Computed values

DFT (r2SCAN) predicts that Sc2CoRh in P4/mmm has a distance to the convex hull of 3 meV atom⁻¹, a cohesive energy of the solid of 5.24 eV/atom, a density of states at the Fermi energy of 0.27 per eV per atom, an unrenormalized Sommerfeld coefficient γ0 of 2.52 mJ/(mol K²) and a ρ of 6.48 g/cm³.
PBEsol+DMFT predicts that CoB in Pnma has a coefficient of the T-linear term in the electronic heat capacity of 0.488 mJ/(mol K²). Measurements on CoB (Pnma) find a Sommerfeld coefficient of 0.66 mJ/(mol K²).
DFT (r2SCAN) gives N3Ti2Zr in I4/mmm, tetragonal a lowest optical phonon frequency at Γ (imaginary shown as negative) of 187.9 cm-1, an average linear CTE at 300 K of 6.979 ×10⁻⁶ K⁻¹, a Grüneisen parameter at 300 K of 1.859, a constant-pressure heat capacity at 300 K of 117.12 J/(mol K) and an entropy at 298.15 K of 105.84 J/(mol K).
PET-OMAD-S (machine-learned potential) gives CuPd in P-6m2 a lowest optical phonon frequency at Γ (imaginary shown as negative) of 111.3 cm-1, an average linear CTE at 300 K of 13.01 ×10⁻⁶ K⁻¹, an α⊥c(300 K) of 12.54 ×10⁻⁶ K⁻¹, a linear thermal expansivity along c at 300 K of 13.95 ×10⁻⁶ K⁻¹, a Grüneisen parameter at 300 K of 2.268 and a constant-pressure heat capacity at 300 K of 48.72 J/(mol K).
PBEsol+DMFT gives Al5V2Zn in Cmmm, orthorhombic a coefficient of the T-linear term in the electronic heat capacity of 12.784 mJ/(mol K²).
DFT (r2SCAN) predicts that BNbNi in Cmcm, orthorhombic has a 50 K vibrational entropy of 3.0 J/(mol K), a 100 K vibrational entropy of 15.3 J/(mol K), a 200 K vibrational entropy of 42.0 J/(mol K), a 298 K vibrational entropy of 63.3 J/(mol K), a 600 K vibrational entropy of 108.9 J/(mol K) and a 1000 K vibrational entropy of 145.5 J/(mol K).
PET-OMAD-S (machine-learned potential) predicts that O4SSr in I4_1/amd, tetragonal has an entropy at 298.15 K of 117.84 J/(mol K). When O4SSr (Pnma) is measured, the standard entropy is 121.8 J/(mol K) (298 K).
PBEsol+DMFT predicts that LaIrCo2 in C2/m has a coefficient of the T-linear term in the electronic heat capacity of 56.84 mJ/(mol K²).
PBEsol+DMFT predicts that Mo3Pt2 in P6_3/mmc, hexagonal has a coefficient of the T-linear term in the electronic heat capacity of 20.780 mJ/(mol K²).
PBEsol+DMFT predicts that orthorhombic CaVO3 in Pnma has a coefficient of the T-linear term in the electronic heat capacity of 9.640 mJ/(mol K²). As measured, it has a Sommerfeld coefficient of 9.25 mJ/(mol K²) (below 20 K, by heat-pulse calorimetry, on a polycrystal).
PBEsol+DMFT predicts that Mn3Pt in Pm-3m, cubic has a coefficient of the T-linear term in the electronic heat capacity of 57.44 mJ/(mol K²).
self-consistent phonons (a learned potential corrected by r²SCAN+rVV10, on DFT's structure as the potential relaxed it when warm) predicts that As2Cd2Sr in P-3m1, trigonal (temperature: 300) has a SCPH phonon entropy Sph(300 K) from an ML potential with an r²SCAN correction of 206.5 J/(mol K), a minimum T with no imaginary phonon modes (SCPH + r²SCAN-corrected MLIP) of 0.0 K and a σ^A (300 K, SCPH, r2SCAN-corrected MLIP, no zero-point motion) of 0.25.
DFT (r2SCAN) predicts that FeAl6Ge2 in P-62m has a distance to the convex hull of 81 meV atom⁻¹, a cohesive energy of the solid of 3.80 eV/atom, a density of states at the Fermi energy of 0.18 per eV per atom, an unrenormalized Sommerfeld coefficient γ0 of 3.78 mJ/(mol K²) and a ρ of 4.24 g/cm³.
PBEsol+DMFT at 600 K with a fixed double counting predicts that NdNiC in P42/mmc (remark: 4f levels left out) has a magnetic-ion contribution to the states at the poorer edge of the DMFT gap (0 if there is no gap or a wide band sets it) of 0.00 % and an electronic heat capacity coefficient by DMFT of 2.7 mJ/(mol K²).
DFT (r2SCAN) gives Sc3ZnZr2 in P4/mmm, tetragonal a distance to the convex hull of 45 meV atom⁻¹, a cohesive energy of the solid of 4.27 eV/atom, a density of states at the Fermi energy of 0.83 per eV per atom, an unrenormalized Sommerfeld coefficient γ0 of 11.70 mJ/(mol K²) and a ρ of 4.81 g/cm³.
DFT (r2SCAN) gives Mg3Nb6O11 in P-3m1, trigonal a heat capacity Cv at 50 K of 26 J/(mol K), a heat capacity Cv at 100 K of 116 J/(mol K), a heat capacity Cv at 200 K of 290 J/(mol K), a heat capacity Cv at 298 K of 378 J/(mol K), a heat capacity Cv at 600 K of 464 J/(mol K) and a heat capacity Cv at 1000 K of 486 J/(mol K).